Simulation summary

Formula; Space group; Case; Method; Remark; Result; experimental value
YHfPt4Ga2; P-6m2, #187; -; DFT-PBEsol; -; atomic volume 17.6 Å^3/atom; -
RuPt3; Pmmm, #47; lattice parameters set to RuIr3 values; rSCAN; -; density of states N(E) averaged over approximately EF ± 0.2 eV 1.183 states/eV per atom; -
Sn2Sb2Te5; P-3m1; -; r²SCAN+rVV10; -; "plasma frequency 1.15 eV; rms Fermi velocity ⟨v_F²⟩^(1/2) 4.67 ×10⁵ m/s; ρ0λ product 199 ×10⁻¹⁶ Ω m²; lowest Drude plasma frequency 0.71 eV; ħω_p (max) 1.32 eV; ρλ along the most favorable axis 152 ×10⁻¹⁶ Ω m²"; -
CdS; R3m; -; DFT-r2SCAN; -; atomic volume 25.5 Å^3/atom; CdS (F-43m): volume = 24.81 Å³/atom (diffraction)
AuCuSc2Te4; I-42m, #121; -; v2-sregTM; -; computed Eg 0.90 eV; -
La2CoCrO6; P21/c, #14; -; DFT-HSE06; -; maximum magnitude of the atomic-sphere moment μ(Cr) 2.42 μ_B; -
Rb3PaNp2Se6; C2/m, #12; -; r²SCAN+rVV10; -; "per-atom electron population of the occupied Np(5f) states 4.2; centre of gravity of the occupied Np 5f states with respect to the Fermi energy -1.55 eV; per-atom electron population of the occupied Se(4p) states 4.7; centre of gravity of the occupied Se 4p states with respect to the Fermi energy -3.86 eV"; -
bismuth tellurium iodide; P3m1, #156; -; r²SCAN+rVV10; -; "shear modulus 11.9 GPa; Young's modulus (Y) 29.8 GPa; Poisson ratio 0.26; mass density 6.68 g/cm³; B 19.3 GPa; universal anisotropy factor AU 1.4"; density = 6.91 g/cm³ (experimental density), bulk modulus = 20.5 GPa (third-order Birch-Murnaghan fit)
half-Heusler HoPdBi; -; p-type carriers; DFT-HSE06; -; "thermopower at 900 K for a doping level of 1e+18 cm⁻³ 41 μV/K; thermopower at 900 K for a doping level of 1e+19 cm⁻³ 95 μV/K; thermopower at 900 K for a doping level of 1e+20 cm⁻³ 154 μV/K"; -
Ba2La2O5; Pnma, #62; p-type carriers; HSE06 + spin-orbit coupling; -; "thermopower at 900 K for a doping level of 1e+18 cm⁻³ 775 μV/K; thermopower at 900 K for a doping level of 1e+19 cm⁻³ 576 μV/K; thermopower at 900 K for a doping level of 1e+20 cm⁻³ 378 μV/K; thermopower at 900 K for a doping level of 1e+21 cm⁻³ 177 μV/K"; -
Mg2RhIn; P4/mmm, #123; -; DFT-r2SCAN; -; DOS at the Fermi level 0.31 per eV per atom; -
Hf3Rh2CuAl3; P-62m; -; DFT-r2SCAN; -; "magnitude of CQ(Al) 5.77 MHz; highest-frequency Al NQR line 1.54 MHz"; -
ordered Ga0.5Al0.5Sb; P3m1, #156; -; DFT-PBEsol; -; bulk modulus B 53 GPa; -
ordered Si0.5Ge0.5; Pnnm, #58; -; DFT-r2SCAN; -; "lattice parameter a 5.546 Å; length of lattice vector b 7.836 Å; unit-cell edge length c 3.922 Å"; -
AgHgSBr; Pmma; -; r²SCAN + spin-orbit coupling; -; "undoped a-axis Seebeck coefficient at 900 K -809 μV/K; Seebeck coefficient Sb of the undoped material at 900 K -532 μV/K; thermoelectric power of the undoped crystal parallel to the c axis at 900 K -827 μV/K"; -
V2FeB2; P4/mbm; -; DFT-r2SCAN; -; "EFG Vzz (V) 0.87 ×10²¹ V/m²; quadrupole asymmetry parameter for vanadium 0.62; magnitude of CQ(V) 1.09 MHz; highest-frequency V NQR line 0.225 MHz; EFG Vzz (Fe) 0.68 ×10²¹ V/m²; quadrupole asymmetry parameter for iron 0.00"; -
KAuTe; P63/mmc, #194; p-type carriers; r²SCAN + spin-orbit coupling; The undoped crystal's own electrons and holes change the coefficient by 10 μV/K or more up to 10²⁰ per cm³ at 300 K, up to 10²⁰ at 600 K and up to 10²⁰ at 900 K, and the second set's often at heavier doping and lower temperature too. Those values, of which some even have their sign reversed, hang on the overlap, and on giving electrons and holes the same relaxation time. r2SCAN can close a real gap; "thermopower at 600 K for a doping level of 1e+18 cm⁻³ -63 μV/K; thermopower at 600 K for a doping level of 1e+19 cm⁻³ -53 μV/K; thermopower at 600 K for a doping level of 1e+20 cm⁻³ 61 μV/K; thermopower at 600 K for a doping level of 1e+21 cm⁻³ 56 μV/K"; -
IrPt; R-3m, #166; -; r²SCAN+D4; -; bulk modulus B 326 GPa; Ir0.5Pt0.5 (fcc solid solution, Fm-3m): bulk modulus = 321 GPa (300 K, synchrotron XRD in diamond anvil cell)
La3Pd3Ga; C2/m, #12; -; DFT-r2SCAN; -; DOS at the Fermi level 0.78 per eV per atom; -
scheelite-type calcium molybdenum oxide; -; +2% biaxial strain parallel to (001), zero out-of-plane strain; SevenNet-0 (machine-learned potential); -; "E_strained − E_unstrained 5.251 meV per atom; mean in-plane stress (negative in compression) 2.908 GPa"; -
Co3Al3Si4; Im-3m; -; DFT-r2SCAN; -; "superconducting transition temperature for μ* = 0.10 0.14 K; superconducting transition temperature for μ* = 0.16 0.00 K"; -
TiV2Rh; F-43m, #216; -; DFT-r2SCAN; -; computed Eg 0.00 eV; -
C6H2N6O2; P21/c, #14; -; DFT-HSE06; -; "computed smallest valence-to-conduction band separation at the same k-point 4.02 eV; computed electronic band gap Eg with SOC included 3.98 eV"; -
LaPaSi2O8; I-4m2, #119; -; DFT-r2SCAN; -; "density of states effective mass for electrons 22 m₀; effective DOS Nc (T = 300 K) 2.6e+21 cm^-3; energy separation between the two lowest conduction bands 0.01 eV; hole mass 2.0 m₀; valence-band density-of-states effective mass 8.9 m₀; 300 K effective density of valence-band states NV 6.6e+20 cm^-3"; -